Q: What does r2SCAN+rVV10 give for ordered AgI$_{0.25}$Cl$_{0.75}$ (space group I$\bar{4}$2m, #121)?
A: The energy above hull is 76 meV/atom, the cohesive energy is 2.75 eV/atom, the density is 4.92 g/cm³ and the formation energy with spin-orbit coupling is -0.489 eV/atom.

Task: estimate the r2SCAN meta-GGA result for In$_5$Sn (space group C2/m, #12).
Answer: mean Bader basin volume (In) 26.5 Å³ and mean Bader basin volume (Sn) 29.3 Å³

As measured, In (I4/mmm) has a plasma energy of 10.9 eV (unrestricted Drude plus two-Lorentz fit).
Q: What does DFT (PBEsol) give for hcp indium?
A: The density of states within about 0.2 eV of the Fermi level is 0.476 states/eV per atom, the mean Fermi velocity is 13.35 10⁵ m/s, the Drude plasma energy (mean over directions) is 10.08 eV, the Drude plasma energy (in the basal plane) is 9.718 eV, the Drude plasma energy (along c) is 10.76 eV and the resistivity times mean free path, ρλ (mean over directions) is 7.310 10⁻¹⁶ Ω m².

Q: What does r2SCAN+rVV10 shifted to the HSE06 gap give for YInGa2Br6 (space group R3)?
A: The refractive index at long wavelengths is 2.11, the electronic permittivity is 4.44, the refractive index at 589 nm is 2.22, the birefringence at long wavelengths is 0.043, the birefringence at 589 nm is 0.052 and the Abbe number is 13.